Simulation summary

DFT-r2SCAN predicts that a-Ga<sub>0.9</sub>Hf<sub>0.1</sub>O<sub>1.13</sub>N<sub>0.28</sub> on In<sub>2</sub>AsP (remark: a learned potential made the glass; this method failed its lab check) has an insulator mass density ρ of 5.482 g/cm³ and an optical dielectric constant of the insulator of 3.840.
DFT-PBEsol predicts that Ti<sub>2</sub>CSi in Pmc2<sub>1</sub>, orthorhombic has a N(E) within ~0.2 eV of E<sub>F</sub> of 0.265 states/eV per atom, an arithmetic mean of the Voigt and Reuss shear moduli of 136.6 GPa, a Young's modulus (Voigt–Reuss–Hill average) of 334.7 GPa, a ν<sub>VRH</sub> of 0.225, a polycrystalline P-wave velocity of 8.904 km/s and a v<sub>t</sub> (polycrystal) of 5.302 km/s.
r2SCAN+rVV10 gives GeS<sub>2</sub> in P4<sub>2</sub>/nmc, tetragonal an average on-site force constant of Ge of 254 N/m and an average on-site force constant of S of 152 N/m.
DFT-HSE06 predicts that hexagonal Mn<sub>3</sub>Ge (remark: without LO-TO splitting) has a highest-frequency Γ mode without LO–TO splitting of 236 cm^-1.
DFT-r2SCAN gives FeRhCu in P4/nmm a magnitude of the Cu quadrupole coupling constant of 2.60 MHz and a highest-frequency Cu NQR line of 1.30 MHz.
r2SCAN + spin-orbit coupling predicts that TiFe<sub>2</sub>Pt<sub>3</sub> in Pmmm, orthorhombic has an orbital moment μ<sub>L</sub> of Ti for b-axis magnetisation of -0.002 μB.
DFT-r2SCAN gives Ba3Y2O6 in I4/mmm a CBM effective mass of 1.30 m₀.
DFT-r2SCAN predicts that Pd<sub>2</sub>PtAg<sub>5</sub> in Immm, orthorhombic has a CIE 1976 lightness of 80, an a* (CIELAB colour) of 2, a colour coordinate b* of 3 and a CIELAB chroma C* of 3.
r2SCAN+rVV10 with HSE06 band edges gives a calcium vacancy (V<sub>Ca</sub>) in Ba<sub>2</sub>CaBi<sub>2</sub> in Cmc2<sub>1</sub>, orthorhombic (in the growth limit that most favours this defect) an energy of defect formation with the Fermi level at the gap centre of 1.79 eV.
r2SCAN+rVV10 predicts that UOBr<sub>3</sub> in P4<sub>2</sub>/mnm, tetragonal (absolute temperature 300 K) has a lattice thermal conductivity κ<sub>L</sub> of 1.9 W/(m·K), a κ<sub>L</sub> (isotopically pure) of 1.9 W/(m·K), a polycrystalline lattice thermal conductivity (100 nm grain size) of 1.7 W/(m·K), a thermal diffusivity of the lattice of 1.4 mm²/s, an isochoric heat capacity Cv of 1.31 MJ/(m³ K) and a heat-capacity-weighted anharmonic linewidth (% of frequency) of 3.8.
r2SCAN+U predicts that MgFeRhO<sub>4</sub> in P4<sub>1</sub>22, tetragonal (remark: without LO-TO splitting) has a highest-frequency Γ mode without LO–TO splitting of 641 cm^-1.
r2SCAN+rVV10 predicts that CaSn3Se4 in Pm has a b-axis hole mass m<sub>h</sub>,b of 0.12 m₀, a hole effective mass at 4° from the normal to the bc plane of 0.15 m₀ and a hole effective mass at 4° from the c axis of 0.50 m₀.
r2SCAN+U shifted to the HSE06 gap predicts that NiMnO(BO<sub>3</sub>) in Pc, monoclinic has a calculated offset of the absorption onset above the band gap of 0.33 eV, a direct optical absorption coefficient α at λ = 589 nm of 0.00 per μm and a maximum theoretical PV efficiency for a 0.5-micrometer-thick absorber (direct absorption only) of 12.6 %.
DFT-HSE06 gives NbIrCuAl in F-43m (remark: without LO-TO splitting) a highest-frequency Γ mode without LO–TO splitting of 287 cm^-1.
DFT-r2SCAN predicts that Sr13Al6Si8O in C2/m (remark: metallic, and in good metals electrons carry most of the heat) has a Pugh ratio (K/G) of 1.39, a longitudinal elastic wave velocity (v<sub>l</sub>) of 5.18 km/s, a shear-wave speed c<sub>s</sub> of 3.14 km/s, a Debye velocity of 3.47 km/s, a Debye characteristic temperature of 339 K and a minimum lattice thermal conductivity κ<sub>min</sub> of 0.69 W/(m·K).
r2SCAN+rVV10 predicts that ReAsTeO<sub>7</sub> in Pc, monoclinic has a G of 17 GPa and a Young modulus of 42 GPa.
DFT-r2SCAN gives MgZnSeS in I4<sub>1</sub>md, tetragonal (remark: without LO-TO splitting) a highest-frequency Γ mode without LO–TO splitting of 282 cm^-1.
r2SCAN+rVV10 predicts that NaMgPSO<sub>3</sub>·9H<sub>2</sub>O in P2<sub>1</sub>, monoclinic has a magnitude of the S quadrupole coupling constant of 25.8 MHz and a highest-frequency S NQR line of 12.9 MHz.
DFT-r2SCAN gives YFe<sub>4</sub>B in P6/mmm, hexagonal a magnetic moment on the boron atom of -0.20 μB.
DFT-r2SCAN predicts that VNi<sub>9</sub>Zn<sub>2</sub> in P4/mmm, tetragonal has a zz component of the V electric-field-gradient tensor in its principal axis system of 0.29 ×10²¹ V/m², an electric field gradient asymmetry η at the vanadium nucleus of 0.00, a magnitude of the V quadrupole coupling constant of 0.365 MHz, a highest-frequency V NQR line of 0.078 MHz, a zz component of the Zn electric-field-gradient tensor in its principal axis system of 0.15 ×10²¹ V/m² and an electric field gradient asymmetry η at the zinc nucleus of 0.00.
DFT-r2SCAN gives PdCuZn6 in R-3m a CIE 1976 lightness of 81, an a* (CIELAB colour) of -2, a colour coordinate b* of -2 and a CIELAB chroma C* of 3.
DFT-r2SCAN gives Pd3Ag5 in Cmmm a G of 37.7 GPa, a Young modulus of 103 GPa, a Poisson's ratio of 0.37, a ρ of 10.9 g/cm³, a modulus of hydrostatic compression of 130 GPa and an elastic anisotropy (universal index) of 1.9.
DFT-r2SCAN predicts that Nb<sub>3</sub>Au(100) surface in Pm-3n, cubic (terminated by half a layer of Nb, with Nb<sub>2</sub>Au beneath) has an E<sub>vac</sub> − E<sub>F</sub> of 4.0 eV.
DFT-r2SCAN gives YBCO (Ba2YCu3O7) a volume of 13 A^3/atom. As measured, Ba2YCu3O7 (Pmmm) has a volume of 13.33 Å³/atom (diffraction).